{"formula": "hexagonal La₂O₂S", "sg": "P-3m1, trigonal", "xc": "MACE-MPA-0 (machine-learned potential)", "lowest Γ-point phonon frequency excluding acoustic modes (imaginary reported as negative) [cm-1]": 86.29}
{"formula": "Cu₄TiS₄", "sg": "I-42m, tetragonal", "xc": "r²SCAN", "occupation n_3d per Cu atom": 9.7, "centre of gravity of the occupied Cu 3d states with respect to the top of the valence band [eV]": -2.05, "occupation n_3d per Ti atom": 3.0, "centre of gravity of the occupied Ti 3d states with respect to the top of the valence band [eV]": -2.88, "occupation n_3p per S atom": 4.8, "centre of gravity of the occupied S 3p states with respect to the top of the valence band [eV]": -4.04}
{"formula": "SrAlGeF", "sg": "P4/nmm, tetragonal", "xc": "r²SCAN", "size of the Al NMR quadrupolar coupling CQ [MHz]": 0.522, "max. NQR freq. (Al) [MHz]": 0.157, "principal component of the electric field gradient at the germanium site [×10²¹ V/m²]": -1.67, "EFG asymmetry parameter η at the Ge site": 0.00, "size of the Ge NMR quadrupolar coupling CQ [MHz]": 7.92, "max. NQR freq. (Ge) [MHz]": 1.32}
{"formula": "GeTa2O6", "sg": "Cc", "xc": "r²SCAN", "longitudinal piezoelectric e constant maximised over direction [C/m²]": 1.55, "highest longitudinal piezoelectric charge constant d [pC/N]": 7.2, "highest shear-mode piezoelectric charge coefficient [pC/N]": 8.7, "absolute hydrostatic piezoelectric constant dh [pC/N]": 6.2, "highest longitudinal piezoelectric coefficient g [mV m/N]": 18.4, "maximum thickness-mode electromechanical coupling coefficient k_t² [%]": 2.7}
{"formula": "SrCa2AsCl3", "sg": "P4/mmm", "xc": "r²SCAN+rVV10", "average net Bader charge per Sr atom [e]": 1.51, "average net Bader charge per Ca atom [e]": 1.53, "average net Bader charge per As atom [e]": -2.01, "average net Bader charge per Cl atom [e]": -0.85}
{"formula": "CrP₄O₁₁", "sg": "P2₁/c, monoclinic", "xc": "r²SCAN+U", "principal component of the electric field gradient at the chromium site [×10²¹ V/m²]": -7.68, "EFG asymmetry parameter η at the Cr site": 0.29, "size of the Cr NMR quadrupolar coupling CQ [MHz]": 27.9, "max. NQR freq. (Cr) [MHz]": 14.1}
{"formula": "Au₂P₇", "sg": "C2/m, monoclinic", "xc": "r²SCAN", "G [GPa]": 42.9, "Young's modulus E [GPa]": 107, "transverse contraction ratio": 0.25, "mass density [g/cm3]": 5.74, "modulus of hydrostatic compression [GPa]": 68.1, "elastic anisotropy index Aᵁ": 0.73}
{"formula": "Li₂O₂", "sg": "C2/m, monoclinic", "case": "S incorporated on the O sublattice (SO), Δμ from equilibrium with the host's decomposition products", "xc": "r²SCAN with HSE06 band edges", "remark": "further charges may be stable", "charge-state +1 formation energy (EF at the VB maximum) [eV]": 4.67, "charge-state 0 formation energy (EF at the VB maximum) [eV]": 6.55}
{"formula": "In₄PBi₂Sb", "sg": "P-4m2, tetragonal", "xc": "PBEsol", "VRH shear modulus G [GPa]": 16.74, "Hill Young's modulus EH [GPa]": 44.44, "second-order elastic constant C11 [GPa]": 67.43, "second-order elastic constant C12 [GPa]": 27.05, "second-order elastic constant C13 [GPa]": 34.52, "second-order elastic constant C33 [GPa]": 58.48}
{"formula": "CrRhP", "sg": "P-62m", "xc": "r²SCAN", "G [GPa]": 85, "Young's modulus E [GPa]": 221}
{"formula": "PrPt", "sg": "Cmcm, orthorhombic", "xc": "r²SCAN", "spectral reflectance R(λ) at 450 nm [%]": 50, "spectral reflectance R(λ) at 550 nm [%]": 46, "spectral reflectance R(λ) at 633 nm [%]": 43, "spectral reflectance R(λ) at 650 nm [%]": 41}
{"formula": "Sr₃ZnPdO₆", "sg": "R-3c, rhombohedral", "case": "N incorporated on the O sublattice (NO)", "xc": "r²SCAN with HSE06 band edges", "charge-state transition level (2+/1+) referenced to the VBM [eV]": 0.70, "charge-state transition level (2+/1+) under the CBM [eV]": 3.12, "charge-state transition level (1+/0) referenced to the VBM [eV]": 1.12, "charge-state transition level (1+/0) under the CBM [eV]": 2.70, "charge-state transition level (0/1-) referenced to the VBM [eV]": 2.15, "charge-state transition level (0/1-) under the CBM [eV]": 1.67}
{"formula": "Sr₂Pd₄CuGe₃", "sg": "P-4m2, tetragonal", "xc": "r²SCAN", "shortest Pd–Ge bond length [Å]": 2.51, "shortest Pd–Cu bond length [Å]": 2.54, "shortest Sr–Cu bond length [Å]": 3.30}
{"formula": "Sr₂Pt₄InGa₃", "sg": "P-4m2, tetragonal", "xc": "r²SCAN", "remark": "metallic, and in good metals electrons carry most of the heat", "Pugh's ratio B/G": 7.24, "vl [km/s]": 3.41, "shear wave velocity [km/s]": 1.16, "average elastic wave velocity vm [km/s]": 1.32, "Debye temperature θD [K]": 144, "minimal lattice thermal conductivity (k_min) [W/mK]": 0.42}
{"formula": "La₂MgZnTe₅", "sg": "Cmc2₁, orthorhombic", "case": "Zn-on-Mg antisite (ZnMg), at the chemical potential limit most favorable to the defect", "xc": "r²SCAN+rVV10 with HSE06 band edges", "formation energy with the Fermi level at midgap [eV]": 0.65}
{"formula": "HfVN₂", "sg": "P-6, hexagonal", "case": "constrained to the NbVN₂ lattice", "xc": "PBEsol", "average nearest-neighbor distance [Å]": 2.093, "⟨dNN⟩ (Hf site, 6-fold coordination) [Å]": 2.186}
{"formula": "LiLa₂C₃O₉F", "sg": "P-6m2, hexagonal", "xc": "PBEsol", "second-order elastic constant C33 [GPa]": 180.8, "second-order elastic constant C44 [GPa]": 21.07, "νH": 0.341, "longitudinal sound velocity vl (polycrystalline) [km/s]": 5.788, "aggregate shear-wave velocity VS [km/s]": 2.847, "Debye temperature from elastic constants [K]": 419.9}
{"formula": "Ca₃GeTe₄", "sg": "Pmn2₁, orthorhombic", "xc": "r²SCAN+rVV10", "band gap pressure coefficient [meV/GPa]": -59.8, "calculated hydrostatic deformation potential of the gap (dE_g/dlnV) [eV]": 2.30, "calculated volume deformation potential of the minimum direct band gap [eV]": 2.30, "modulus of hydrostatic compression [GPa]": 38.5}
{"formula": "ScRuPtGa", "sg": "F-43m, cubic", "xc": "r²SCAN", "density of states at the Fermi level with spin-orbit coupling [per eV per atom]": 0.10}
{"formula": "LaPdAl₂", "sg": "Cmcm, orthorhombic", "xc": "PET-MAD-S 1.6 (machine-learned potential)", "VRH shear modulus G [GPa]": 28.77, "Hill Young's modulus EH [GPa]": 76.84, "frequency of the highest optical mode at Γ in the computed cell [cm-1]": 318.8, "νH": 0.336, "longitudinal sound velocity vl (polycrystalline) [km/s]": 4.515, "aggregate shear-wave velocity VS [km/s]": 2.246}
{"formula": "tetragonal ZrOS", "case": "holes in the valence band", "xc": "HSE06 + spin-orbit coupling", "absolute Seebeck coefficient S(T = 900 K) at doping level N = 1e+18 cm⁻³ [uV/K]": 638, "absolute Seebeck coefficient S(T = 900 K) at doping level N = 1e+19 cm⁻³ [uV/K]": 441, "absolute Seebeck coefficient S(T = 900 K) at doping level N = 1e+20 cm⁻³ [uV/K]": 253, "absolute Seebeck coefficient S(T = 900 K) at doping level N = 1e+21 cm⁻³ [uV/K]": 100}
{"formula": "LaCoB₃O₇", "sg": "Cmme, orthorhombic", "xc": "r²SCAN+U", "shortest B–O bond length [Å]": 1.41, "shortest Co–O bond length [Å]": 1.99, "shortest La–O bond length [Å]": 2.52}
{"formula": "TaSe₂", "sg": "R-3m, rhombohedral", "xc": "r²SCAN+rVV10", "remark": "metallic, and in good metals electrons carry most of the heat", "Pugh's ratio B/G": 1.73, "vl [km/s]": 3.00, "shear wave velocity [km/s]": 1.71, "average elastic wave velocity vm [km/s]": 1.90, "Debye temperature θD [K]": 201, "minimal lattice thermal conductivity (k_min) [W/mK]": 0.45, "measured": "TaSe2 (1T, commensurate CDW (star-of-David), triclinic AC stacking, P-1): Debye temperature 206 K (single crystal, calorimetric, specific heat)"}
{"formula": "ScMgCuAu", "sg": "F-43m", "xc": "r²SCAN", "second-order elastic constant C11 [GPa]": 129, "second-order elastic constant C12 [GPa]": 82.4, "second-order elastic constant C44 [GPa]": 57.9}
{"formula": "Ru₃Cu₂Co₂", "sg": "C2/m, monoclinic", "xc": "PBEsol", "length of lattice vector a [Å]": 11.02, "lattice parameter b [Å]": 2.588, "lattice parameter c [Å]": 6.370, "mass density [g/cm3]": 10.76, "average nearest-neighbor distance [Å]": 2.503, "∠(a, c) of the conventional cell [°]": 111.3}
{"formula": "Cd4Hg2Se2TeS3", "sg": "C2", "xc": "HSE06", "lowest Γ-point phonon frequency excluding acoustic modes (imaginary reported as negative) [cm-1]": 22.22}
{"formula": "NiIrTe₆", "sg": "R-3, rhombohedral", "xc": "r²SCAN", "Drude plasma energy ħΩ_p [eV]": 3.71, "RMS Fermi velocity [×10⁵ m/s]": 4.78, "figure of merit ρ0λ [×10⁻¹⁶ Ω m²]": 18.8, "plasma frequency along the direction where it is lowest [eV]": 3.29, "Drude plasma energy (maximum over directions) [eV]": 4.43, "product of resistivity and electron mean free path along the most favourable axis [×10⁻¹⁶ Ω m²]": 14.0}
{"formula": "KErO₂", "sg": "R-3m, rhombohedral", "case": "Er vacancy defect (VEr)", "xc": "HSE06", "remark": "4f levels left out", "charge-state transition level (2-/3-) referenced to the VBM [eV]": 1.75, "charge-state transition level (2-/3-) under the CBM [eV]": 3.89}
{"formula": "Bi3FeO6", "sg": "Cmc21", "xc": "r²SCAN+U", "shortest Fe–O bond length [Å]": 1.87, "shortest Bi–O bond length [Å]": 2.17}
{"formula": "(NH4)2V(NH3)Cl5", "sg": "Pnma", "xc": "r²SCAN+U+rVV10", "electron density-of-states effective mass [m_e]": 6.0, "effective density of states at the conduction band edge at 300 K [per cm³]": 3.7e+20, "ΔE to next CB (same spin) [eV]": 0.00, "m*_DOS,h [m_e]": 17, "valence-band effective DOS at 300 K [per cm³]": 1.7e+21, "ΔE to next VB (same spin) [eV]": 0.00}
{"formula": "YCu4P3", "sg": "P4/nmm", "xc": "r²SCAN", "occupation n_4d per Y atom": 2.3, "occupied Y 4d band center relative to the Fermi level [eV]": -3.96, "occupation n_3d per Cu atom": 9.7, "occupied Cu 3d band center relative to the Fermi level [eV]": -3.80, "occupation n_3p per P atom": 4.1, "occupied P 3p band center relative to the Fermi level [eV]": -5.00}
{"formula": "RhIn₃", "sg": "P4₂/mnm, tetragonal", "xc": "r²SCAN", "formation energy [eV atom⁻¹]": -0.39}